With r2SCAN+rVV10, we obtain for CsEuMgF6 [Imma] a volume of 16.1 Å³/atom.
When FeSi2 (P4/mmm) is measured, the volume is 12.88 Å³/atom (diffraction). Calculations on FeSi2 [P4/mmm] with LAK yield a volume of 12.4 Å³/atom.
Calculations on C15H12N2O4S [P-1] with r2SCAN+rVV10 yield a volume of 9.5 Å³/atom.
With PBEsol, we obtain for Be3CdZn3S7 [R3m] a volume of 17.7 Å³/atom.
With r²SCAN, we obtain for Cu2GeSSe2 [Cm] a volume of 20.4 Å³/atom.
Calculations on BaSm2Se3 [P-3m1] with PBEsol yield a volume of 28.9 Å³/atom.
With r2SCAN+U, we obtain for Li2MnCrF6 [P1] a volume of 11.3 Å³/atom.
Experiment gives Na2ZnSn2S6 (Fdd2) a volume of 25.28 Å³/atom (293 K, diffraction). With vdW-DF3-opt2, we obtain for Na2ZnSn2S6 [Fdd2] a volume of 25.2 Å³/atom.
Calculations on Li6SnI8 [Fm-3m] with r2SCAN+rVV10 yield a volume of 29.4 Å³/atom.
Experimentally, NbN (P-6m2) has a volume of 10.44 Å³/atom (diffraction). With PBEsol, we obtain for WC-type NbN a volume of 10.6 Å³/atom.
With r2SCAN+rVV10, we obtain for Tl3CeBi3Se8 [R-3m] a volume of 31.1 Å³/atom.
With r²SCAN, we obtain for Tl2PtF5 [Immm] a volume of 18.4 Å³/atom.